Calculated properties

matlockite-type BiOI by DD-r2SCANH with spin-orbit coupling -> computed band gap 2.22 eV; vs observed: band gap 1.71 eV (powder, optical absorption edge)
antifluorite Na2S (Fm-3m, #225), external pressure of 6 GPa by GW (G₀W₀@PBE) -> computed band gap 4.88 eV
rhombohedral Y3Bi5Se12 (R3m, #160) by HSE06 hybrid DFT -> computed band gap 1.54 eV
tetragonal La2ZnO4 (I4/mmm, #139) by GW (G₀W₀@r2SCAN) -> computed band gap 2.42 eV